W (Im-3m): theory against experiment

### Entropy at 300 K
| source | value | notes |
|---|---|---|
| measured | 33.5 J/(mol K) | standard entropy, bcc, 298 K |
| measured | 33 J/(mol K) | standard entropy, cubic |
| measured | 32.64 J/(mol K) | standard entropy, bcc, 298.15 K |
| measured | 7.8 cal/(mol K) | standard entropy, Na type (bcc), 298 K |
| DFT (PBE) | 33.6 J/(K mol W) | calculated |
| PET-OMAD-S (machine-learned potential) | 33.84 J/(K mol W) | calculated |
| DFT (PBEsol) | 32.98 J/(K mol W) | calculated |

### Melting point
| source | value | notes |
|---|---|---|
| measured | 3653 K | approximate |
| measured | 3410 °C, or 3683 K | α |
| measured | 3660 K | wire |
| DFT (PBEsol) | 3532 K | calculated |

### Transverse speed of sound
| source | value | notes |
|---|---|---|
| measured | 2.89 km/s | polycrystal, 295 K |
| measured | 2.86 km/s | 298 K |
| measured | 2910 m/s, or 2.91 km/s | - |
| measured | 2.884 km/s | 300 K, isotropic average from single-crystal elastic constants |
| SG4 | 2.865 km/s | calculated |
| DFT-LDA | 2.841 km/s | calculated |
| optB86b-vdW | 2.799 km/s | calculated |
| DFT (PBEsol) | 2.845 km/s | calculated |
| AM05 | 2.871 km/s | calculated |
| revTPSS | 2.92 km/s | calculated |
| PET-OMat-S (machine-learned potential) | 2.74 km/s | calculated |
| SevenNet-l3i5 (machine-learned potential) | 2.192 km/s | calculated |
| PBE+D3 | 2.89 km/s | calculated |
| rVV10 | 2.85 km/s | calculated |
| DFT (PBE) | 2.807 km/s | calculated |
| r2SCAN meta-GGA | 2.886 km/s | calculated |
| r2SCAN+D3 | 2.94 km/s | calculated |
| HSE06 hybrid DFT | 2.981 km/s | calculated |